* BaGd2Si3O10 [P21/m, #11]: HSE06 calculated band gap Eg 6.54 eV
* CsRb2CdBr5 [I4/mcm, #140]: HSE06 calculated band gap Eg 4.14 eV
* Cd2ScSbO6 [R3, #146]: r²SCAN calculated band gap Eg 2.64 eV
* RuNiCu3Al5 [P4mm, #99]: vdW-DF-C09 calculated band gap Eg 0.00 eV
* Fr2KScF6 [Fm-3m, #225]: HSE06 calculated band gap Eg 8.62 eV
* FrPb2Cl5 [I4/mcm, #140]: r²SCAN+rVV10 calculated band gap Eg 4.24 eV
* ZrTiFe4 [P-3m1, #164]: r²SCAN calculated band gap Eg 0.00 eV
* Cu2CdSnTe3Se [Cm, #8]: HSE06 calculated band gap Eg 0.65 eV
* AgAlHfSe4 [I-4, #82]: SCAN+rVV10 calculated band gap Eg 2.06 eV
* Tl2U2ZrSe6 [C2/m, #12]: HSE06 calculated band gap Eg 0.44 eV
* cubic Li3Sb, biaxially strained by +1% in the (001) plane: PBE0 calculated band gap Eg 1.69 eV; vs measured: unstrained Li3Sb (β, Fm-3m): band gap 1.25 eV
* Al2CS [I-42d, #122]: evGW0 calculated band gap Eg 3.08 eV
* Sb3Te3O [P63/m]: HSE06 calculated band gap Eg 0.00 eV
* CaNiNb2N4 [Cmcm, #63]: r²SCAN calculated band gap Eg 0.00 eV
* K4Er3ScO8 [R-3m, #166]: HSE06 (remark: 4f levels left out) calculated band gap Eg 5.50 eV
* AgCu2S2O10 [C2/m, #12], external pressure of 2.5 GPa: N12 calculated band gap Eg 0.00 eV
* body-centered cubic Ar: PBEsol+D3(BJ) calculated band gap Eg 8.59 eV; vs measured: Ar (fcc, Fm-3m): band gap 14.15 eV
* PbCrO4 [P21/c], on the r2SCAN structure: an optimally tuned hybrid with spin-orbit coupling calculated band gap Eg 3.07 eV; vs measured: band gap 2.3 eV
* Ca2PdCuAl4 [Amm2], (010) surface, 6.2 Å film: HSE06 calculated band gap Eg 0.00 eV
* Mg4NiBi [C2/c]: HSE06 calculated band gap Eg 0.00 eV
* LaNiF5 [C2/c, #15]: HSE06 calculated band gap Eg 6.37 eV
* Cd2BaP2 [I4/mmm, #139]: HSE06 calculated band gap Eg 0.70 eV; vs measured: Cd2BaP2 (P-3m1): band gap 1.51 eV (extrapolated with Varshni's formula, for 0 K, by photoluminescence)
* SiAsH [P3m1, #156]: HSE06+D3(BJ) calculated band gap Eg 2.69 eV
* LiVCl3 [C2/m, #12]: r²SCAN+U calculated band gap Eg 3.34 eV